Experimental results

According to lab measurements, PrSiRu (P4/nmm, Z = 2, diffraction) has a unit cell volume of 120.9 Å³.
According to lab measurements, TiH2 (I4/mmm, Z = 2) has a unit cell volume of 43.93 Å³.
According to lab measurements, SiPt (Pnma, Z = 4, diffraction) has a unit cell volume of 119.6 Å³.
According to lab measurements, Rh (Fm-3m, 4 atoms per cell, 296 K, X-ray diffraction) has a unit cell volume of 55.01 Å³.
In the laboratory, BaTe2P4 (Pnma, 28 atoms per cell, diffraction) shows a unit cell volume of 756.4 Å³.
According to lab measurements, TmPO4 (I41/amd, 24 atoms per cell, diffraction) has a unit cell volume of 278.9 Å³.
According to lab measurements, CaBa(CO3)2 (paralstonite, P321, 30 atoms per cell) has a unit cell volume of 402.3 Å³.
In the laboratory, Pr4As3 (anti-Th3P4 type, I-43d, Z = 4) shows a unit cell volume of 727.5 Å³.